Simulation summary

At the PBEsol level, HfPtSi [Pnma] shows a min. optical phonon freq. at Γ (imag. as negative) of 76.93 1/cm, an α_V/3 (300 K) of 7.605 ×10⁻⁶ K⁻¹, a Grüneisen parameter at room temperature of 2.000, a heat capacity C_p at room temperature of 68.94 J/(mol K) and an entropy at 298.15 K of 94.14 J/(mol K). According to r²SCAN, harmonic, at constant volume, NaBaSb [P-62m] has a harmonic vibrational heat capacity at 298 K calculated with r2SCAN of 73.2 J/(mol K). According to r²SCAN, harmonic, NaCuH3 [I4/mcm] has a r2SCAN ratio of the top to the bottom of the first phonon gap (1 if gapless) of 1, a zero-point energy (ZPE) calculated with r2SCAN of 116.5 meV/atom and a r2SCAN phonon entropy S_ph(298 K) of 68.5 J/(mol K). According to r²SCAN, harmonic, at constant volume, Ba2SmTaO6 [R-3] has a harmonic vibrational heat capacity at 298 K calculated with r2SCAN of 209 J/(mol K). According to PBEsol, harmonic, Ni20Be3B6 [Fm-3m] (element: Be) has a ratio of upper to lower edge frequency of the lowest phonon band gap (PBEsol, 1 if no gap) of 1.03, a PBEsol zero-point energy of 55.2 meV/atom, a S_vib (298 K, PBEsol) of 626 J/(mol K), an isochoric heat capacity at T = 298 K from harmonic lattice dynamics (DFT-PBEsol) of 600 J/(mol K), an average Be vibrational frequency (PBEsol) of 293 1/cm and a DFT-PBEsol per-axis ⟨u²⟩^(1/2) of Be at T = 298 K of 0.124 Å. At the PBEsol level, Li2AuIn [F-43m] shows a min. optical phonon freq. at Γ (imag. as negative) of 119.9 1/cm, an α_V/3 (300 K) of 20.15 ×10⁻⁶ K⁻¹, a Grüneisen parameter at room temperature of 1.685, a heat capacity C_p at room temperature of 94.48 J/(mol K) and an entropy at 298.15 K of 137.20 J/(mol K). At the a learned potential, harmonic, on a structure that the potential relaxed and DFT didn't level, CsAuO2 [Cmcm] shows a first phononic band gap edge ratio from a machine-learned interatomic potential (upper/lower, 1 when there is no gap) of 1.63, a vibrational zero-point energy calculated with a machine learning force field of 50.7 meV/atom and a vibrational contribution to the entropy at T = 298 K (ML potential) of 127.2 J/(mol K). According to PBEsol, A15-type V3Ge has a min. optical phonon freq. at Γ (imag. as negative) of 126.3 1/cm, an α_V/3 (300 K) of 7.736 ×10⁻⁶ K⁻¹, a Grüneisen parameter at room temperature of 1.548, a heat capacity C_p at room temperature of 95.92 J/(mol K) and an entropy at 298.15 K of 109.76 J/(mol K). In the lab, it shows a standard entropy of 114.4 J/(mol K) (cubic, 298 K). At the PBE level, rock salt KF (under 10 GPa) shows a heat capacity C_p at room temperature of 46.02 J/(mol K) and an entropy at 298.15 K of 55.84 J/(mol K). When KF (Fm-3m) at ambient pressure is measured, the heat capacity is 49.04 J/(mol K) (298 K) and the standard entropy is 66.6 J/(mol K) (298.15 K, evaluated compilation). According to PBEsol, Al3P2N [P3m1] has an entropy at 298.15 K of 118.14 J/(mol K). According to r²SCAN, harmonic, Cs2TlIrBr6 [Fm-3m] (element: Cs) has a r2SCAN ratio of the top to the bottom of the first phonon gap (1 if gapless) of 1.09, a zero-point energy (ZPE) calculated with r2SCAN of 16.1 meV/atom, a r2SCAN phonon entropy S_ph(298 K) of 540 J/(mol K), a centroid of the Cs-projected phonon DOS calculated with r2SCAN of 38 1/cm, a cesium mean force constant ⟨F⟩ calculated with r2SCAN of 12 N/m and a single-axis r.m.s. atomic displacement √⟨u²⟩ of Cs at T = 0 K (r2SCAN meta-GGA) of 0.0597 Å. At the self-consistent phonons (a learned potential corrected by r²SCAN, on DFT's structure as the potential relaxed it when warm) level, Ca3AsN [Pnma] shows a temperature above which the structure is dynamically stable by SCPH with a machine-learning potential corrected to r2SCAN of 0.0 K, a SCPH static frequency of the lowest cell-doubling phonon at room temperature with an r2SCAN-corrected MLIP of 27 1/cm, a static frequency of the lowest Γ-point optical phonon at room temperature from SCPH with an r2SCAN-corrected potential of 24 1/cm, a minimum static SCPH frequency in the supercell at room temperature with a machine-learned potential corrected to r2SCAN of 24 1/cm, a lattice vibrational entropy at room temperature (SCPH, ML force field corrected to r2SCAN) of 149.0 J/(mol K) and a F_vib(300 K, SCPH, r2SCAN-corrected MLIP) of -6.6 meV/atom. At the r²SCAN+rVV10, harmonic, at constant volume level, Pb7PtI16 [P-1] (element: Pt) shows a harmonic vibrational heat capacity at 298 K calculated with r2SCAN of 593 J/(mol K). At the PET-OMAD-S (machine-learned potential) level, perovskite-type YRh3B [Pm-3m] shows a min. optical phonon freq. at Γ (imag. as negative) of 122.1 1/cm, an α_V/3 (300 K) of 7.574 ×10⁻⁶ K⁻¹, a Grüneisen parameter at room temperature of 1.679, a heat capacity C_p at room temperature of 110.00 J/(mol K) and an entropy at 298.15 K of 144.95 J/(mol K). According to PBEsol, A15 V3Sb has a min. optical phonon freq. at Γ (imag. as negative) of 110.5 1/cm, an α_V/3 (300 K) of 8.053 ×10⁻⁶ K⁻¹, a Grüneisen parameter at room temperature of 1.738, a heat capacity C_p at room temperature of 93.76 J/(mol K) and an entropy at 298.15 K of 106.88 J/(mol K). At the PBEsol with the coupling to phonons level, LaPt [Cmcm] shows a linear specific heat coefficient of 4.51 mJ/(mol K²). When LaPt (Cmcm) is measured, the Sommerfeld coefficient is 6 mJ/(mol K²). According to PBEsol, harmonic, at constant volume, KGa2 [Imma] has an isochoric heat capacity at T = 298 K from harmonic lattice dynamics (DFT-PBEsol) of 72.9 J/(mol K). At the PBEsol level, Al2PSb [P-4m2] shows a min. optical phonon freq. at Γ (imag. as negative) of 91.88 1/cm, an α_V/3 (300 K) of 3.535 ×10⁻⁶ K⁻¹, a Grüneisen parameter at room temperature of 0.480, a heat capacity C_p at room temperature of 87.72 J/(mol K) and an entropy at 298.15 K of 110.00 J/(mol K). According to PBEsol, Hf2NbCN2 [I4mm] has a min. optical phonon freq. at Γ (imag. as negative) of 130.1 1/cm, an α_V/3 (300 K) of 7.168 ×10⁻⁶ K⁻¹, a Grüneisen parameter at room temperature of 2.176, a heat capacity C_p at room temperature of 118.80 J/(mol K) and an entropy at 298.15 K of 136.02 J/(mol K). According to PET-OMAD, quasi-harmonic to first order, at constant pressure (on a structure that the potential relaxed and DFT didn't), Co2Nb4O13 [C2/m] has a heat capacity at constant pressure at 300 K by a learned potential of 350 J/(mol K). According to PBEsol, harmonic, at constant volume, HfFe4P2 [P42/mnm] has an isochoric heat capacity at T = 298 K from harmonic lattice dynamics (DFT-PBEsol) of 150.5 J/(mol K). According to r²SCAN+rVV10, harmonic, TlScSe2 [R-3m] has a ratio of the upper to the lower edge of the first phononic band gap (r2SCAN with van der Waals correction, 1 if gapless) of 1, a zero-point energy (ZPE) calculated with r2SCAN of 23.2 meV/atom and a r2SCAN phonon entropy S_ph(298 K) of 170.4 J/(mol K). At the r²SCAN+D4, harmonic, at constant volume level, HgTiO3 [C2/m] shows a harmonic vibrational heat capacity at 298 K calculated with r2SCAN of 97.0 J/(mol K). According to PBEsol, B2 IrGa has an α_V/3 (300 K) of 9.623 ×10⁻⁶ K⁻¹, a Grüneisen parameter at room temperature of 2.477, a heat capacity C_p at room temperature of 48.48 J/(mol K) and an entropy at 298.15 K of 69.86 J/(mol K).